DFT results

At the DFT-HSE06 level, ScPtAu in I4mm shows a bulk modulus of 141 GPa.
At the r²SCAN+rVV10 level, α-Sn in Fd-3m shows a bulk modulus of 45 GPa. In experiments on Sn (Fd-3m), the bulk modulus is 42.5 GPa (semiconducting form).
According to DFT-r2SCAN, Y5AgIn4 in P4/mmm has a bulk modulus of 63 GPa.
At the r²SCAN+U level, Sr5Mn5O13 in P4/m shows a bulk modulus of 134 GPa.
According to DFT-r2SCAN, Ti4InC2As in P-6m2 has a bulk modulus of 151 GPa.
According to DFT-r2SCAN, strontium germanate in P212121 has a bulk modulus of 59 GPa. In experiments on SrGeO3 (Pm-3m), the bulk modulus is 203 GPa (powder, synchrotron X-ray diffraction at 22-55 GPa).
At the DFT-r2SCAN level, Sr2FeN2 in C2/m shows a bulk modulus of 60 GPa.
At the r²SCAN+rVV10 level, LaAuSnS in R-3m shows a bulk modulus of 68 GPa.
According to DFT-r2SCAN, Ti10Ga3Sb3 in P-62m has a bulk modulus of 123 GPa.
At the DFT-r2SCAN level, ScMgPdZn in F-43m shows a bulk modulus of 92 GPa.
According to DFT-r2SCAN, potassium cyanide in P1 has a bulk modulus of 17 GPa. In experiments on KCN (cubic, Fm-3m), the bulk modulus is 14.3 GPa (single crystal, 298 K, derived from single-crystal elastic constants).
According to DFT-r2SCAN, NaCaAlF6 in P321 has a bulk modulus of 65 GPa.
At the optB88-vdW level, PbFCl-type strontium fluorochloride shows a bulk modulus of 55 GPa. In the lab, SrClF (P4/nmm) shows a bulk modulus of 53.7 GPa.
According to rVV10, NbW2MoTe8 in P3m1 has a bulk modulus of 39 GPa.
According to r²SCAN+U, FeAlO3 in R3c has a bulk modulus of 231 GPa.
At the DFT-r2SCAN level, Cu5Sn4 in Pmm2 shows a bulk modulus of 94 GPa.